Task: estimate the PET-OMAD-S (machine-learned potential) result for orthorhombic FeS2.
Answer: mean linear thermal expansion coefficient at 300 K 7.508 10⁻⁶/K, mean Grüneisen parameter at 300 K 1.404, heat capacity at constant pressure at 300 K 61.80 J/(mol K) and entropy at 298.15 K 52.65 J/(mol K)
Experiment gives it a heat capacity of 62.39 J/(mol K) (marcasite) and a standard entropy of 53.9 J/(mol K) (marcasite, 298.15 K). Experiment gives FeS2 (pyrite, Pa-3) a linear thermal expansion coefficient of 9.25 10⁻⁶/K and a Grüneisen parameter of 1.47.

Q: What does PET-MAD, anharmonic (SCPH), at 300 K, on a structure that the potential relaxed and DFT didn't give for CaSn (Cmcm) (temperature: 300)?
A: The volume at 300 K by SCPH in a learned potential is 30.79 Å³ per atom and the vibrational entropy at 300 K by SCPH in a learned potential is 79.8 J/(mol K).
Experimentally, CaSn (Cmcm) has a standard entropy of 70.7 J/(mol K) (298 K).

Task: estimate the PET-OMAD-S (machine-learned potential) result for hexagonal B2Ti.
Answer: lowest optical phonon at the zone centre (negative if imaginary) 503.1 cm⁻¹, mean linear thermal expansion coefficient at 300 K 5.743 10⁻⁶/K, thermal expansion coefficient across the c axis at 300 K 2.286 10⁻⁶/K, thermal expansion coefficient along the c axis at 300 K 12.66 10⁻⁶/K, mean Grüneisen parameter at 300 K 1.415 and heat capacity at constant pressure at 300 K 44.46 J/(mol K)
Experimentally, it has a linear thermal expansion coefficient of 7.8 10⁻⁶/K, a linear thermal expansion coefficient of 6.6 10⁻⁶/K (hexagonal, in the basal plane, 298 to 1273 K), a linear thermal expansion coefficient of 8.6 10⁻⁶/K (hexagonal, along c, 298 to 1273 K) and a heat capacity of 44.3 J/(mol K) (298 K).

Task: estimate the PBEsol, quasi-harmonic to first order, at constant pressure result for MgO3Pt (R-3, no. 148).
Answer: heat capacity at constant pressure at 300 K by PBEsol 92.5 J/(mol K)

Task: estimate the PET-OMAD-S (machine-learned potential) result for antifluorite Na2O (under 5 GPa).
Answer: lowest optical phonon at the zone centre (negative if imaginary) 266.8 cm⁻¹, mean linear thermal expansion coefficient at 300 K 16.34 10⁻⁶/K, mean Grüneisen parameter at 300 K 1.192, heat capacity at constant pressure at 300 K 66.30 J/(mol K) and entropy at 298.15 K 68.49 J/(mol K)
Experiment gives Na2O (Fm-3m) at ambient pressure a heat capacity of 69.1 J/(mol K) (298 K) and a standard entropy of 75.1 J/(mol K) (298 K).

Q: What does GGA-PBEsol give for rock-salt PbSe (Fm-3m)?
A: The mean linear thermal expansion coefficient at 300 K is 18.22 10⁻⁶/K, the mean Grüneisen parameter at 300 K is 2.051, the heat capacity at constant pressure at 300 K is 50.78 J/(mol K) and the entropy at 298.15 K is 100.46 J/(mol K).
As measured, it has a linear thermal expansion coefficient of 19.4 10⁻⁶/K (295 K), a Grüneisen parameter of 1.65 (NaCl type), a heat capacity of 50.2 J/(mol K) and a standard entropy of 24.48 cal/(mol K) (clausthalite, 298 K).

Q: What does GGA-PBEsol give for AgAl3 (P4/mmm, no. 123)?
A: The lowest optical phonon at the zone centre (negative if imaginary) is 76.78 cm⁻¹, the mean linear thermal expansion coefficient at 300 K is 18.98 10⁻⁶/K, the thermal expansion coefficient across the c axis at 300 K is 19.81 10⁻⁶/K, the thermal expansion coefficient along the c axis at 300 K is 17.33 10⁻⁶/K, the mean Grüneisen parameter at 300 K is 2.207 and the heat capacity at constant pressure at 300 K is 97.40 J/(mol K).

Task: estimate the r²SCAN+rVV10, harmonic result for 1T-CCl2Sc2.
Answer: ratio of the lowest phonon gap's upper edge to its lower (1 if there is no gap) by r2SCAN 1, zero-point energy by r2SCAN 52.0 meV per atom, vibrational entropy at 298 K by r2SCAN 111.5 J/(mol K) and harmonic heat capacity at 298 K by r2SCAN 105.5 J/(mol K)